{"compound": "amorphous Si–N–O (40 at.% Si, 40 at.% N and 20 at.% O)", "system": "Ag at an interstitial site (Ag_i), site-averaged", "method": "HSE", "remark": "this method missed its lab check in oxides; a learned potential made the glass; only 1 of 6 sites gave a value", "vertical (Franck–Condon) +2 → +1 transition level above the VBM [eV]": 0.41, "unrelaxed charge transition level, energy below E_CBM, +2 → +1 in the +2 geometry [eV]": 3.83, "vertical (Franck–Condon) +1 → +2 transition level above the VBM [eV]": -1.54, "unrelaxed charge transition level, energy below E_CBM, +1 → +2 in the +1 geometry [eV]": 5.78}
{"compound": "Cmcm ZrSi(111) on P-3m1 HfS2(0001)", "method": "r2SCAN+rVV10 with HSE06 band edges", "remark": "this method failed a lab check: a barrier's change between two metals on one substrate", "electron injection barrier [eV]": 0.24, "hole injection barrier [eV]": 1.61}
{"compound": "PdY2Se", "space_group": "Cmcm", "method": "r2SCAN+rVV10", "mean atomic volume [Å³ per atom]": 23.1}
{"compound": "Zn2NbHf2", "space_group": "C2/m", "method": "r²SCAN", "Fermi-level DOS projected onto Hf 5d orbitals (per eV per Hf atom)": 0.77, "Fermi-level DOS projected onto Nb 4d orbitals (per eV per Nb atom)": 1.09, "Fermi-level DOS projected onto Zn 3d orbitals (per eV per Zn atom)": 0.014}
{"compound": "AgCd2GaSe2S2", "space_group": "Cm", "method": "r²SCAN", "(∂E_g/∂T)_V at room temperature [meV/K]": -0.20, "explicit (electron-phonon) part of the zero-point shift of E_g [meV]": -65, "electron-phonon renormalization of the band gap at room temperature (fixed lattice) [meV]": -103}
{"compound": "IrZrSr2O6", "space_group": "P21/c", "method": "HSE", "ε_∞": 5.72, "optical refractive index": 2.39, "birefringence δ": 0.139, "optical reflectivity at photon energies below E_g": 0.168, "electronic part of the polarisability (α_el) [Å³ per formula unit]": 19.0}
{"compound": "Rb2MgAt4", "space_group": "I4/mmm", "method": "r2SCAN shifted to the HSE06 gap with spin–orbit coupling", "calculated absorption edge offset above E_g [eV]": 0.19, "photon energy at which the direct absorption coefficient reaches 10 μm⁻¹ [eV]": 3.63, "589 nm absorption coefficient due to k-conserving transitions [per μm]": 0.00, "η_max of an ideal 0.5 μm thick solar cell (direct transitions only) [%]": 17.1}
{"compound": "HfSc", "space_group": "P-6m2", "method": "r²SCAN", "local magnetic moment on Sc [μ_B]": 0.11}
{"compound": "FeNi3(111) (Pm-3m) grown on Sb2TeSe2(0001) (R3m)", "method": "r2SCAN+rVV10", "minimum atom–atom distance between film and substrate [angstrom]": 2.61}
{"compound": "Ir8ScLa3", "space_group": "R3m", "method": "r²SCAN", "closest Ir–Ir contact distance [angstrom]": 2.64, "minimum scandium–iridium bond distance d_min [angstrom]": 3.07, "minimum lanthanum–iridium bond distance d_min [angstrom]": 3.09}
{"compound": "CuTe", "space_group": "R-3m", "method": "r²SCAN", "magnetization M [μB per atom]": 0.00}
{"compound": "HgTeO3", "space_group": "P-1", "method": "r²SCAN", "frequency of the strongest IR mode [cm⁻¹]": 609, "highest infrared intensity among the vibrational modes [km/mol]": 522, "total IR intensity [km/mol]": 3114, "highest infrared-active longitudinal optical mode frequency [cm⁻¹]": 737}
{"compound": "ZnYCa", "space_group": "I4mm", "method": "r²SCAN", "formation enthalpy [eV atom⁻¹]": -0.18}
{"compound": "TaAgO3", "space_group": "R-3c", "method": "HSEsol", "formation enthalpy [eV atom⁻¹]": -2.14}
{"compound": "CaYCuS3", "space_group": "Cmcm", "system": "(001) surface, ending in half a plane of CaCuS over S", "method": "r²SCAN", "offset of occupied surface levels above the VB edge [eV]": 0.36, "mean in-plane tensile surface stress [N/m]": -0.4}
{"compound": "Ra2LaRuO6", "space_group": "Fm-3m", "method": "r²SCAN", "formation enthalpy [eV atom⁻¹]": -2.61}
{"compound": "Al3Cu2IrHf3", "space_group": "P-62m", "system": "P = 12 GPa", "method": "PBEsol+SOC", "N(E) within ~0.2 eV of E_F [states/eV per atom]": 0.675}
{"compound": "AuPd2La", "space_group": "P4/mmm", "method": "GGA-PBEsol", "N(E) within ~0.2 eV of E_F [states/eV per atom]": 0.236, "avg. Fermi velocity v_F [10⁵ m/s]": 5.572, "Voigt–Reuss–Hill shear modulus [GPa]": 33.87, "VRH-averaged elastic modulus E [GPa]": 93.23, "elastic stiffness coefficient c11 [GPa]": 174.5, "elastic stiffness coefficient c12 [GPa]": 114.3}
{"compound": "GaIn2P2As", "space_group": "P-3m1", "system": "neutral In antisite on the P site (InP), relative to the pure elements, supercell of 24 atoms", "method": "optB88-vdW", "remark": "doubtful: it includes the strain energy of another functional's geometry", "formation energy [eV]": 0.50}
{"compound": "CoLaC2 (010)", "space_group": "Cc", "system": "5.4 Å thick", "method": "AM05", "remark": "doubtful: it includes the strain energy of another functional's geometry", "surface energy per unit area [J m⁻²]": 1.44}
{"compound": "Aurivillius-phase Nb2Bi2SrO9", "space_group": "Cmc21", "system": "geometry optimized with r2SCAN", "method": "QSGW", "calculated lowest direct bandgap [eV]": 4.82, "observed": "band gap = 3.43 eV (powder, UV-visible absorption edge)"}
{"compound": "Cr2InTl3Se6", "space_group": "C2/m", "method": "r2SCAN+rVV10", "mean atomic volume [Å³ per atom]": 24.3}
{"compound": "Na3PSe3S", "space_group": "R3c", "method": "HSE", "calculated lowest direct bandgap [eV]": 2.28, "calculated E_g^SOC [eV]": 2.25}
{"compound": "Zn4Sr3Si2", "space_group": "C2/m", "method": "r²SCAN", "C11 [GPa]": 82.9, "C12 [GPa]": 28.7, "C13 [GPa]": 26.3, "C22 [GPa]": 111, "C23 [GPa]": 29.4, "C33 [GPa]": 92.0}
{"compound": "Pt2V", "space_group": "Cmcm", "method": "r²SCAN", "magnetization M [μB per atom]": 0.00}
{"compound": "Hf2Si", "space_group": "Pnma", "method": "SevenNet-0 (machine-learned potential)", "bulk elastic modulus [GPa]": 137}
{"compound": "Al2InYO6", "space_group": "Cm", "method": "r2SCAN+D3(BJ)", "harmonic mean of the directional hole effective masses [m₀]": 1.744}
{"compound": "VTi2WO8 (100)", "space_group": "Cmmm", "system": "9.8 Å thick", "method": "r2SCAN+D3(BJ)", "remark": "not the ground state", "surface energy per unit area [J m⁻²]": 1.22}
{"compound": "RuNi4Ca2Ge3", "space_group": "P-4m2", "method": "r²SCAN", "electronic DOS at the Fermi energy [per eV per atom]": 0.58}
{"compound": "Zn2Au3Ta", "space_group": "P4/mmm", "method": "r²SCAN", "interband part of Im ε(ω) at a photon energy of 0.5 eV": 93, "interband part of Im ε(ω) at a photon energy of 0.75 eV": 66, "interband part of Im ε(ω) at a photon energy of 1 eV": 41, "interband part of Im ε(ω) at a photon energy of 1.25 eV": 25, "interband part of Im ε(ω) at a photon energy of 1.5 eV": 14, "interband part of Im ε(ω) at a photon energy of 2 eV": 9.3}
{"compound": "CdS(110) (F-43m)/ZrO2(110) (Fm-3m) junction", "method": "r2SCAN+rVV10 with HSE06 band edges", "valence band offset (CdS relative to ZrO2) [eV]": 1.33, "conduction band offset (CdS relative to ZrO2) [eV]": -1.56}
{"compound": "brannerite-type V2ZnO6", "system": "Si substituting for vanadium (Si_V)", "method": "HSE", "(2+/+) defect level above the top of the valence band [eV]": 1.27, "(2+/+) defect level below the bottom of the conduction band [eV]": 2.55, "(+/0) defect level above the top of the valence band [eV]": 1.29, "(+/0) defect level below the bottom of the conduction band [eV]": 2.52, "(0/-) defect level above the top of the valence band [eV]": 1.35, "(0/-) defect level below the bottom of the conduction band [eV]": 2.47}